DFT results

Calculations on RuS₂ (P4₂/mnm, #136) with DFT-r2SCAN yield a theoretical E_gap of 0.00 eV. As measured, RuS2 (laurite, Pa-3) has a band gap of 1.4 eV (approximate value).
Calculations on 1T-Sc2CCl2 (P-3m1) with DFT-HSE06 yield a theoretical E_gap of 1.67 eV.
Calculations on Mg₃NF₃ (Pm3̄m, #221) (+2.4% biaxial strain in the (111) plane) with GW (G0W0@PBE) yield a theoretical E_gap of 5.96 eV.
With DFT-HSE06, we obtain for NbBeCsO₄ (F4̄3m, #216) a theoretical E_gap of 5.96 eV.
With DFT (LDA), we obtain for B2 YIr (Pm-3m) a theoretical E_gap of 0.00 eV.
With DFT-PBE, we obtain for TiScSi (Pnma, #62) a theoretical E_gap of 0.00 eV.
Calculations on ordered Sn₀.₂₅Si₀.₁₂₅Ge₀.₆₂₅ (Cm, #8) with DFT (LDA) yield a theoretical E_gap of 0.00 eV.
Calculations on ZrO(SO4) (C2/c) with DFT-r2SCAN yield a theoretical E_gap of 3.91 eV.
Calculations on LuGeCl₇ (P3̄, #147) with DD-RSH-CAM with spin-orbit coupling yield a theoretical E_gap of 9.09 eV.
With DFT-HSE06, we obtain for ZnLiN (F4̄3m, #216) a theoretical E_gap of 1.81 eV. Experiment gives ZnLiN (F-43m) a band gap of 1.98 eV (photoacoustic spectroscopy).
With DFT-HSE06, we obtain for ZnKP (P6₃/mmc, #194) a theoretical E_gap of 1.62 eV.
With WC, we obtain for Al₂GaP₂Sb (I4̄m2, #119) (on the lattice of GaAl2P2As) a theoretical E_gap of 0.70 eV.